DFT results

Al6Fe6Hf (C2/m) | r2SCAN | largest atomic moment: 2.48 μB | magnetisation: 0.83 T | size of the spin polarisation at Fermi level: 4 % | lead of parallel spins over the best other order: 59 meV per magnetic atom
VMnO4 (Cc) | r2SCAN+U | largest atomic moment: 3.29 μB | magnetisation: 0.74 T | lead of parallel spins over the best other order: 1.7 meV per magnetic atom
rhenium tetrafluoride (Fdd2) | r2SCAN+rVV10 | largest atomic moment: 1.28 μB | magnetisation: 0.00 T | lead of parallel spins over the best other order: -49 meV per magnetic atom
Ni4TiAs2 (P42/mnm) | r2SCAN | largest atomic moment: 0.36 μB | magnetisation: 0.11 T | size of the spin polarisation at Fermi level: 5 %
Fe2UP2 (I4/mmm) | r2SCAN | largest atomic moment: 2.14 μB | magnetisation: 0.18 T | size of the spin polarisation at Fermi level: 46 %
CrMoO3 (R-3) | HSE06 | largest atomic moment: 2.40 μB | magnetisation: 0.00 T
TlSm2 (P63/mmc) | PBE (remark: 4f moments left out) | largest atomic moment: 0.26 μB | magnetisation: 0.09 T | size of the spin polarisation at Fermi level: 39 % | lead of parallel spins over the best other order: 4 meV per magnetic atom
B31 manganese phosphide | r2SCAN | largest atomic moment: 2.25 μB | magnetisation: 0.00 T | size of the spin polarisation at Fermi level: 0.0 % | lead of parallel spins over the best other order: -26 meV per magnetic atom [measured: ordered moment 1.3 μB (for Mn), saturation moment per atom 0.6 μB (low-temperature saturation value)]
ReFePb2O6 (P4/mmm) | r2SCAN+U | largest atomic moment: 3.92 μB | magnetisation: 0.00 T | size of the spin polarisation at Fermi level: 0.0 % | lead of parallel spins over the best other order: -4.1 meV per magnetic atom
NbFeLi2O6 (R3) | PBE | largest atomic moment: 1.99 μB | magnetisation: 0.00 T | lead of parallel spins over the best other order: -6.6 meV per magnetic atom
Gd2MnFeC4 (P-4m2) | r2SCAN | largest atomic moment: 6.96 μB | magnetisation: 0.00 T | size of the spin polarisation at Fermi level: 0.0 % | lead of parallel spins over the best other order: -62 meV per magnetic atom
MnCuKS2 (I-4m2) | r2SCAN | largest atomic moment: 3.95 μB | magnetisation: 0.00 T | lead of parallel spins over the best other order: -163.2 meV per magnetic atom
Tc2CrNaO6 (Cm) | r2SCAN+U | largest atomic moment: 2.37 μB | magnetisation: 0.00 T | lead of parallel spins over the best other order: -138 meV per magnetic atom
CrCdCs2Cl6 (P4/mmm) | r2SCAN+rVV10 | largest atomic moment: 3.47 μB | magnetisation: 0.17 T | size of the spin polarisation at Fermi level: 100 % | lead of parallel spins over the best other order: 11.3 meV per magnetic atom
K2MnBr6 (Fm-3m) | r2SCAN+rVV10 | largest atomic moment: 3.15 μB | magnetisation: 0.00 T | lead of parallel spins over the best other order: -6.8 meV per magnetic atom
V4MgO5 (I4/m) | r2SCAN | largest atomic moment: 2.09 μB | magnetisation: 0.00 T | lead of parallel spins over the best other order: -390 meV per magnetic atom